Calculated properties

Compound  Space group  Functional  Result  measured
inverse perovskite Sr3SnO  -  r2SCAN+rVV10  average atomic volume at 300 K 27.26 Å³ per atom; ρ(300 K) 4.84 g/cc; static bulk modulus 51 GPa; K(T = 0 K) 50 GPa; K(T = 300 K) 48 GPa; Cp at 300 K 121.0 J/(mol K)  density = 4.78 g/cm³ (perovskite type)
ordered In0.75Al0.25Sb  P-43m  r2SCAN+rVV10  average atomic volume at 300 K 33.37 Å³ per atom; ρ(300 K) 5.34 g/cc; static bulk modulus 49 GPa; K(T = 0 K) 48 GPa; K(T = 300 K) 48 GPa; Cp at 300 K 47.8 J/(mol K)  -
beta-plumbic oxide (PbO2)  -  r2SCAN  average atomic volume at 300 K 14.21 Å³ per atom; ρ(300 K) 9.31 g/cc; static bulk modulus 135 GPa; K(T = 0 K) 131 GPa; K(T = 300 K) 130 GPa; Cp at 300 K 61.8 J/(mol K)  volume = 13.87 Å³/atom (diffraction), density = 9.4 g/cm³ (298 K), bulk modulus = 175 GPa (rutile type), heat capacity = 64.64 J/(mol K) (298 K)
monoclinic gadolinium sesquioxide (Gd2O3)  -  r2SCAN  average atomic volume at 300 K 14.61 Å³ per atom; ρ(300 K) 8.24 g/cc; static bulk modulus 143 GPa; K(T = 0 K) 140 GPa; K(T = 300 K) 138 GPa; Cp at 300 K 106.0 J/(mol K)  density = 8.298 g/cm³ (monoclinic), bulk modulus = 114 GPa (powder, sonic resonance), heat capacity = 105.1 J/(mol K) (298.15 K, low-temperature calorimetry); Gd2O3 (Ia-3): volume = 15.70 Å³/atom (diffraction)
Sc3SnB  Pm-3m  r2SCAN  average atomic volume at 300 K 20.28 Å³ per atom; ρ(300 K) 4.33 g/cc; static bulk modulus 88 GPa; K(T = 0 K) 86 GPa; K(T = 300 K) 85 GPa; Cp at 300 K 110.5 J/(mol K)  volume = 19.10 Å³/atom (diffraction)
beta-gallium sesquiselenide (Ga2Se3)  -  r2SCAN  average atomic volume at 300 K 25.51 Å³ per atom; ρ(300 K) 4.90 g/cc; static bulk modulus 35 GPa; K(T = 0 K) 34 GPa; K(T = 300 K) 33 GPa; Cp at 300 K 118.5 J/(mol K)  volume = 24.56 Å³/atom (diffraction), bulk modulus = 51 GPa (powder, high-pressure X-ray diffraction); Ga2Se3 (α, F-43m): heat capacity = 116.3 J/(mol K) (298 K)
Nb2C (niobium hemicarbide)  P-3m1  r2SCAN  average atomic volume at 300 K 14.21 Å³ per atom; ρ(300 K) 7.70 g/cc; static bulk modulus 232 GPa; K(T = 0 K) 228 GPa; K(T = 300 K) 226 GPa; Cp at 300 K 60.3 J/(mol K)  density = 7.85 g/cm³ (Mo2C type, x-ray); Nb2C (phase not stated): heat capacity = 14.48 cal/(mol K) (298 K)
chalcopyrite cadmium tin diarsenide (CdSnAs2)  -  r2SCAN+rVV10  average atomic volume at 300 K 28.13 Å³ per atom; ρ(300 K) 5.62 g/cc; static bulk modulus 58 GPa; K(T = 0 K) 57 GPa; K(T = 300 K) 57 GPa; Cp at 300 K 95.6 J/(mol K)  density = 5.72 g/cm³ (chalcopyrite), heat capacity = 97.6 J/(mol K)
ordered Hg0.5Cd0.5Te  P-4m2  r2SCAN+rVV10  average atomic volume at 300 K 34.81 Å³ per atom; ρ(300 K) 6.78 g/cc; static bulk modulus 43 GPa; K(T = 0 K) 42 GPa; K(T = 300 K) 42 GPa; Cp at 300 K 49.0 J/(mol K)  -
ZrWO4  I41/amd  r2SCAN+U  average atomic volume at 300 K 10.70 Å³ per atom; ρ(300 K) 8.77 g/cc; static bulk modulus 279 GPa; K(T = 0 K) 272 GPa; K(T = 300 K) 268 GPa; Cp at 300 K 114.0 J/(mol K)  -
X2-Y2SiO5  C2/c  r2SCAN  average atomic volume at 300 K 13.53 Å³ per atom; ρ(300 K) 4.39 g/cc; static bulk modulus 97 GPa; Cp at 300 K 144.8 J/(mol K); specific heat c at T = 300 K 0.506 kJ/(kg K)  volume = 13.32 Å³/atom (diffraction), density = 4490 kg/m³ (I2/a setting), bulk modulus = 108 GPa (polycrystal, impulse excitation)
clinoenstatite (magnesium metasilicate) (MgSiO3)  -  r2SCAN  average atomic volume at 300 K 10.52 Å³ per atom; ρ(300 K) 3.17 g/cc; static bulk modulus 113 GPa; K(T = 0 K) 105 GPa; K(T = 300 K) 101 GPa; Cp at 300 K 81.5 J/(mol K)  volume = 10.41 Å³/atom (diffraction), density = 3.192 g/cm³ (monoclinic pyroxene (clinoenstatite)), bulk modulus = 111 GPa (clinoenstatite P21/c), heat capacity = 79.1 J/(mol K) (clinoenstatite, presumably 298 K)
ordered ZnTe0.25Se0.75  P-43m  r2SCAN+rVV10  average atomic volume at 300 K 24.01 Å³ per atom; ρ(300 K) 5.41 g/cc; static bulk modulus 63 GPa; K(T = 0 K) 62 GPa; K(T = 300 K) 61 GPa; Cp at 300 K 47.8 J/(mol K)  -
Ga3AlO6  P-1  r2SCAN  average atomic volume at 300 K 10.27 Å³ per atom; ρ(300 K) 5.37 g/cc; static bulk modulus 187 GPa; K(T = 0 K) 183 GPa; K(T = 300 K) 182 GPa; Cp at 300 K 178 J/(mol K)  -
rock-salt CrN  Fm-3m  r2SCAN  average atomic volume at 300 K 8.97 Å³ per atom; ρ(300 K) 6.11 g/cc; static bulk modulus 266 GPa; K(T = 0 K) 259 GPa; K(T = 300 K) 257 GPa; Cp at 300 K 36.4 J/(mol K)  volume = 8.92 Å³/atom (diffraction), density = 6.14 g/cm³ (fcc), bulk modulus = 257 GPa (powder, 300 K, synchrotron X-ray diffraction in a large-volume press), heat capacity = 52.4 J/(mol K)
HfCuSiAs  P4/nmm  r2SCAN  average atomic volume at 300 K 16.04 Å³ per atom; ρ(300 K) 8.93 g/cc; static bulk modulus 134 GPa; K(T = 0 K) 132 GPa; K(T = 300 K) 129 GPa; Cp at 300 K 94.8 J/(mol K)  -